First-principles data

HSE06 run on triclinic C32H16Cl2N8Sn (P-1) finished: calculated smallest direct band-gap energy Eg,dir = 1.34 eV, calculated fundamental gap including spin–orbit effects = 1.30 eV, calculated direct gap Eg,dir with spin-orbit coupling included = 1.34 eV
HSE06 run on orthorhombic V2CoSi2 (Immm) finished: min. optical phonon freq. at Γ (imag. as negative) = 22.57 1/cm
PET-OMAD-S (machine-learned potential) run on wurtzite GaN (P63mc) finished: volume = 11.4 Å3/atom; vs experimental value: volume = 11.52 Å³/atom (diffraction)
r2SCAN run on Mg2Au5Ge (Cmmm) finished: main component Vzz of the EFG tensor at Mg = -0.29 ×10²¹ V/m², (Vxx − Vyy)/Vzz at the Mg site = 0.70, magnitude of the Mg quadrupole coupling constant = 1.41 MHz, highest Mg NQR frequency = 0.392 MHz, main component Vzz of the EFG tensor at Ge = 4.80 ×10²¹ V/m², (Vxx − Vyy)/Vzz at the Ge site = 0.65
r2SCAN run on infinite-layer SrCuO2 (P4/mmm) finished: net magnetization = 0.00 μB/atom
PET-OMat-S (machine-learned potential) run on InGa2B2N5 (P1) finished: K0 = 202 GPa
HSE06 run on trigonal BaZnO2 (P3121) finished: lattice constant a = 5.887 Å, c-axis lattice parameter = 6.726 Å, ρ = 5.791 g cm⁻³, mean nearest-neighbor separation = 2.110 Å, average bond length from Ba to its 4 closest atoms = 2.668 Å; vs experimental value: a = 5.927 Å (hexagonal, distorted low-quartz type)
r²SCAN shifted to the HSE06 gap+SOC run on Ba2CaUO6 (P21/c) finished: optical absorption edge at 1 μm⁻¹ (direct transitions only) = 4.09 eV, calculated E_onset − Eg = 0.27 eV, optical absorption edge at 10 μm⁻¹ (direct transitions only) = 5.50 eV, α_dir(589 nm) = 0.00 per μm, ideal PCE at 0.5 μm absorber thickness (direct transitions only) = 0.1 %
r2SCAN run on tetragonal Sc2RuAg3 (P4/mmm) finished: main component Vzz of the EFG tensor at Sc = 1.18 ×10²¹ V/m², (Vxx − Vyy)/Vzz at the Sc site = 0.00, magnitude of the Sc quadrupole coupling constant = 6.29 MHz, highest Sc NQR frequency = 1.35 MHz, main component Vzz of the EFG tensor at Ru = 4.82 ×10²¹ V/m², (Vxx − Vyy)/Vzz at the Ru site = 0.00
r2SCAN run on monoclinic K2ZnPd2O6 (C2/m) finished: electron effective mass = 2.20 m_0
r2SCAN run on orthorhombic Ca5YMg6 (Immm) finished: intensity reflection coefficient at 450 nm = 52 %, intensity reflection coefficient at 550 nm = 54 %, intensity reflection coefficient at 633 nm = 58 %, intensity reflection coefficient at 650 nm = 58 %
r2SCAN run on monoclinic Y3Ag4Ga2 (C2/m) finished: 4p orbital population per Ga atom (occupied states) = 2.7, occupied Ga 4p band centre relative to EF = -2.06 eV
HSE06+D3 run on AgBSe2 (P-1), sheet, 2 layers finished: cleaving energy = 0.17 J m⁻²
PBEsol run on monoclinic RaS2 (C2/c), biaxial ε∥ = +1.6%, (001) plane finished: min. optical phonon freq. at Γ (imag. as negative) = 51.78 1/cm
optPBE-vdW run on monoclinic CoIr2Al4 (C2/m) (remark: doubtful: it includes the strain energy of another functional's geometry) finished: formation energy = -0.43 eV per atom
r²SCAN+rVV10 with HSE06 band edges run on chalcopyrite MgGeP2(110)/tetragonal AgAlSe2(110) junction, coincidence cell 2 (remark: this method missed its lab check) finished: valence-band edge of MgGeP2 above that of AgAlSe2 = 0.36 eV, conduction-band edge of MgGeP2 above that of AgAlSe2 = 0.13 eV
r2SCAN run on TiCoAs (Pnma), dilute Cu solute (remark: it replaces Co) finished: enthalpy of solution at saturation = 0.70 eV, solute-induced volume change = 3.0 Å³ per solute atom
DD-RSH-CAM run on orthorhombic YScO3 (Ibca), H_i center finished: (1-/1+) CTL above the VBM = 4.72 eV, (1-/1+) CTL below the CBM = 2.22 eV
r2SCAN run on rhombohedral ordered Ca0.5Sr0.5F (R-3m) finished: density of states N(E) averaged over approximately EF ± 0.2 eV = 0.422 states/eV per atom, avg. Fermi velocity vF = 2.309 10⁵ m/s
r²SCAN+rVV10 run on AuRhTe4 (P2/m) finished: L* = 80, colour parameter a* = -2, CIELAB b* (+ yellow, − blue) = 3, C* = 4
r2SCAN run on tetragonal PdTi39N40 (I4/m) finished: calculated Eg = 0.00 eV
r2SCAN run on NiAs-type BaO (P63/mmc) (remark: without LO-TO splitting) finished: ω_max(Γ) = 432 1/cm; vs experimental value: BaO (Fm-3m): highest zone-centre phonon = 146 cm⁻¹ (infrared TO mode)
HSE06 run on rhombohedral GaCrF6 (R-3), temperature: 300 finished: four-phonon scattering rate normalized to the total rate for heat-carrying phonons at 300 K (BTE at the HSE06 level) = 9.9 %, phonon mean free path at 50% cumulative lattice thermal conductivity at 300 K (BTE, HSE06) = 17.9 nm
r²SCAN+U+rVV10 run on Ta2VF12 (P-1) finished: average spin moment per V atom including induced moments = 3 Bohr magnetons